With DFT-r2SCAN, we obtain for AlNaO₂ in P4₁2₁2 a cv at 298 K of 0.875 J/(g K).
With r2SCAN+rVV10, we obtain for TcI3Cl in C2/m a heat of formation of -0.4 eV atom⁻¹.
With PET-MAD-S 1.6 (machine-learned potential), we obtain for LaO₃Sc in R3c a volume of 13 Å^3/atom. Measurements on LaO3Sc (Pnma) find a volume of 13.31 Å³/atom (diffraction).
Calculations on Mn₃Nb₈O₁₆ in Cm with DFT-r2SCAN yield a heat of formation of -2.5 eV atom⁻¹.